HSE06 gives Ca1 Cd1 O2 [P4/mmm, #123] a theoretical smallest direct gap of 2.700 eV. Experimentally, Cd0.5Ca0.5O (alloy, Fm-3m) has an optical gap of 2.83 eV. optB88-vdW predicts that ilmenite CdSnO3 [R-3] (+1.2% biaxial strain in the (10-10) plane) has a theoretical smallest direct gap of 1.225 eV. Measurements on unstrained CdSnO3 (ilmenite, R-3) find a band gap of 3.07 eV. HSE06 predicts that In1 O3 Sc1 [R32, #155] (on the lattice of InGaO3) has a theoretical smallest direct gap of 5.239 eV. r²SCAN gives ZnSiN2 [R3m] (at 3 GPa) a theoretical smallest direct gap of 1.214 eV. HISS predicts that ordered AgIn0.5Ga0.5Se2 [I-42m, #121] has a theoretical smallest direct gap of 1.193 eV. In experiments on AgIn0.5Ga0.5Se2 (alloy, I-42d), the band gap is 1.4 eV (optical transmission edge). vdW-DF2 predicts that ordered Sr0.75Ca0.25O3 [C2, #5] (+1.8% shear strain between [010] and [001]) has a theoretical smallest direct gap of 2.383 eV. B3PW91 gives ordered Hg0.5Zn0.5Se [Pmc21, #26] (on the lattice of HgCdSe2) a theoretical smallest direct gap of 0.877 eV. PBEsol0 gives Al2S3 [I41md] a theoretical smallest direct gap of 4.846 eV. When Al2S3 (α, P61) is measured, the band gap is 4.1 eV (300 K).